DFT results

| Formula | Space group | System | Theory | Remark | Result | expt. |
|---|---|---|---|---|---|---|
| RhGeS | P21, no. 4 | - | r²SCAN | - | ν of the strongest IR band 170 cm^-1; maximum IR mode intensity 166 km/mol; sum of infrared (IR) band intensities 926 km/mol; maximum polar-mode LO frequency ωLO 398 cm^-1 | - |
| PrTa3O9 | P21/m, no. 11 | - | r²SCAN | - | volume 12 Å3/atom | volume 12.88 Å³/atom (diffraction) |
| OsHBrCl6 | P1 | - | r²SCAN+rVV10 | - | ΔE_hull 82 meV per atom; cohesive energy per atom 2.76 eV/atom; crystallographic density Dx 3.47 g/cm³; heat of formation with spin-orbit effects included -0.510 eV/atom | - |
| Hf3Zr3MnSb2 | P-62m, no. 189 | - | r²SCAN | - | Sb 5s orbital occupancy per atom 1.4; EF-referenced center of mass of the occupied Sb 5s partial DOS -10.37 eV; Sb 5p orbital occupancy per atom 3.7; EF-referenced center of mass of the occupied Sb 5p partial DOS -3.71 eV | - |
| BaSrCa2Pd | P4/mmm, no. 123 | - | r²SCAN | - | Vzz(Ca) -3.91 ×10²¹ V/m²; abs(CQ) for Ca 3.85 MHz; highest ν_NQR(Ca) 0.826 MHz | - |
| C6H5NO7PbS | P-1, no. 2 | electrons as charge carriers | r²SCAN+SOC | The electrons are so heavy that they may hop rather than move in bands, which the calculation assumes | (S²σ/τ)_max at T = 300 K 4.1 ×10¹⁰ W/(m K² s); (S²σ/τ)_max at T = 600 K 4.2 ×10¹⁰ W/(m K² s); (S²σ/τ)_max at T = 900 K 4.0 ×10¹⁰ W/(m K² s) | - |
| ZnCdSe2 | Cmmm, no. 65 | - | r²SCAN | - | maximum zone-centre phonon frequency ω_max of the modelled cell 218.6 cm^-1; CdSe–ZnSe mixing energy (P42/mnm endmembers as reference) 10.12 meV per atom | - |
| CaCu2S2 | P-3m1 | (11-20) surface, 15.4 Å film | WC | - | computed band gap 1.0 eV | - |